DFT results

NiPd2Sb4 (C2/m) / r²SCAN / ΔEf: -0.31 eV atom⁻¹
Li4MoO5 (P-1) / r²SCAN / convex hull distance ΔE_hull: 11 meV per atom / E_coh per atom: 4.90 eV atom⁻¹ / calculated density: 3.85 g/cm3
MoMnCu6 (P-6m2) / r²SCAN (remark: not the ground state) / ΔEf: 0.19 eV atom⁻¹
SrAu2Ga2 (P4/nmm) / r²SCAN / per-atom electron population of the occupied Au(5d) states: 9.6 / gold 5d band centre (filled states only, Fermi level at zero): -5.07 eV / per-atom electron population of the occupied Ga(4s) states: 1.4 / gallium 4s band centre (filled states only, Fermi level at zero): -6.31 eV / per-atom electron population of the occupied Ga(4p) states: 2.5 / gallium 4p band centre (filled states only, Fermi level at zero): -3.00 eV
LaYPd4Sn2 (P-6m2) / r²SCAN / electrical resistivity along the a axis at room temperature: 18 uOhm cm / electrical resistivity along the c axis at room temperature: 53 uOhm cm
CdIn2GeAs4 (I-42m), V_{As} / HSE06 / (+1/0) charge transition level above the VBM: 0.47 eV / (+1/0) charge transition level below the CBM: 0.00 eV
Cu2BeSiSe4 (I-42m), hole carriers / HSE06 with spin–orbit coupling / thermopower S with 1e+18 carriers/cm³ at 900 K: 678 μV K⁻¹ / thermopower S with 1e+19 carriers/cm³ at 900 K: 480 μV K⁻¹ / thermopower S with 1e+20 carriers/cm³ at 900 K: 292 μV K⁻¹ / thermopower S with 1e+21 carriers/cm³ at 900 K: 142 μV K⁻¹
Fe4B6O12S (Cm) / r2SCAN+U (remark: One compound that might be among its lowest competing phases, Fe7S8 (from the Materials Project, space group P3_121, with 45 atoms in its primitive cell), went uncalculated, so the energy above the hull may be too low) / convex hull distance ΔE_hull: 0.0 meV per atom
Li3FeAl2O6 (C2/m) / r2SCAN+U shifted to the HSE06 gap / absorption threshold for vertical transitions at α = 1 μm⁻¹: 3.97 eV / computed offset of the absorption onset above the band gap: 0.18 eV / absorption threshold for vertical transitions at α = 10 μm⁻¹: 4.80 eV / 589 nm absorption coefficient due to k-conserving transitions: 0.00 per μm / maximum theoretical PV efficiency for a 0.5-micrometer-thick absorber (direct absorption only): 0.1 %
Pb3TiO4 (Pm) / r2SCAN+U+rVV10 / ΔEf: -1.87 eV atom⁻¹
Ca2CdI6 (P-31m), sheet, 4 layers / MACE-MPA-0+D3(BJ) (machine-learned potential) / energy of cleavage: 0.19 J m-2
CePt2 (Fd-3m) / r²SCAN / computed band-gap energy: 0.00 eV
LuNpO4 (R-3m) / HSE06 / computed band-gap energy: 2.41 eV
Sr4Bi6O19 (I23) / r²SCAN (remark: signs depend on the cell's orientation) / piezoelectric polarisation per unit strain, e14: -0.39 C/m2
tetragonal CaWO4(001) grown on cubic LiCl(100) / r2SCAN+rVV10 / separation work: 0.718 J m-2 / minimum atom–atom distance between film and substrate: 2.00 angstrom / dipole potential step across the interface: -0.0489 eV
Pb4GeTe5(110) surface (I4), 14.2 Å thick film / HSE06 / ⟨dNN⟩: 2.978 angstrom / geometric slab thickness excluding atomic radii: 12.56 angstrom / smallest interatomic separation: 2.774 angstrom
hexagonal InGaO3(0001) covered by cubic LaB6(111) / r2SCAN+rVV10 with HSE06 band edges (remark: this method failed a lab check: a barrier's change between two metals on one substrate) / electron Schottky barrier: -0.398 eV / hole Schottky barrier: 3.69 eV
Co2Rh(010) surface (Pnma) / r²SCAN / vacuum work function: 4.85 eV
AgCuGeSe3 (Cc), V_{Ge} / r2SCAN with HSE06 band edges (remark: further charges may be stable) / (0/−2) charge transition level above the VBM: 0.42 eV / (0/−2) charge transition level below the CBM: 0.03 eV
Zr4GaSi (P4/mcc) / r²SCAN / NN Ga–Ga separation: 2.68 angstrom / NN Si–Si separation: 2.68 angstrom / dNN(Zr–Si): 2.83 angstrom
LaFeN3 (P-1), neutral V_{La}, La-rich / r²SCAN / E_form: 5.40 eV
Sc4SnTe4 (C2/m) / r2SCAN+rVV10 / ΔEf: -1.27 eV atom⁻¹
YCuGe (P63/mmc) / r²SCAN / elastic constant C11: 210 GPa / elastic constant C12: 60.0 GPa / elastic constant C13: 62.0 GPa / elastic constant C33: 115 GPa / elastic constant C44: 58.6 GPa
BaSeI (Immm) / M11-L / computed band-gap energy: 2.26 eV
wurtzite gallium nitride, hole carriers / PBEsol on HSE06 bands with spin–orbit coupling / highest phonon energy ħω_max: 92 meV
Ba4UPu3O12 (C2/m) / r²SCAN / convex hull distance ΔE_hull: 14 meV per atom / E_coh per atom: 6.25 eV atom⁻¹ / calculated density: 8.32 g/cm3 / formation energy E_f calculated with spin–orbit coupling (SOC): -3.397 eV atom⁻¹
CuS (P63mc) / r²SCAN / wavelength of the reflectance dip: 490 nm / reflectivity at the dip: 10 %
Hf2PdZn3 (Fmmm) / r²SCAN / mean Bader effective charge QB of Hf: 1.41 e / mean Bader effective charge QB of Pd: -1.30 e / mean Bader effective charge QB of Zn: -0.51 e
CsKH2I4 (I422) / LDA / average volume per atom: 34.5 Å3/atom
Pd3Hg5Te (I-4m2) / r2SCAN+rVV10 / magnetic moment: 0.00 Bohr magnetons per atom
RuGe4P4 (P1) / r²SCAN (remark: signs depend on the cell's orientation) / piezoelectric charge coefficient d21: -0.3 pC/N / piezoelectric charge coefficient d22: 0.9 pC/N / piezoelectric charge coefficient d23: 0.2 pC/N / piezoelectric charge coefficient d24: 0.0 pC/N / piezoelectric charge coefficient d25: 0.5 pC/N / piezoelectric charge coefficient d26: 0.9 pC/N
Ag4TeCl2 (Cc) / r2SCAN+rVV10 / mean Bader effective charge QB of Ag: 0.34 e / mean Bader effective charge QB of Te: -0.16 e / mean Bader effective charge QB of Cl: -0.60 e